{"formula": "Ca2Rh2AsP", "sg": "#26", "xc": "DFT-r2SCAN", "remark": "metallic, and in good metals electrons carry most of the heat", "B/G": 2.40, "longitudinal wave speed cL [km s⁻¹]": 5.12, "shear-wave speed cs [km s⁻¹]": 2.65, "mean sound speed [km s⁻¹]": 2.97, "ΘD [K]": 325, "minimum lattice thermal conductivity [W/m-K]": 0.79}
{"formula": "silver indium telluride", "sg": "#33", "xc": "r2SCAN+rVV10", "B/G": 3.31, "longitudinal wave speed cL [km s⁻¹]": 3.22, "shear-wave speed cs [km s⁻¹]": 1.50, "mean sound speed [km s⁻¹]": 1.68, "ΘD [K]": 156, "minimum lattice thermal conductivity [W/m-K]": 0.33, "observed": "AgInTe2 (I-42d): longitudinal speed of sound 3.125 km/s (polycrystal, 295 K, ultrasonic pulse-echo), mean speed of sound 1.704 km/s (polycrystal), Debye temperature 156 K (calorimetric, low-temperature heat capacity); AgInTe2 (diamond-like, I-42d): transverse speed of sound 1.516 km/s (ceramic, ultrasonic resonance interference)"}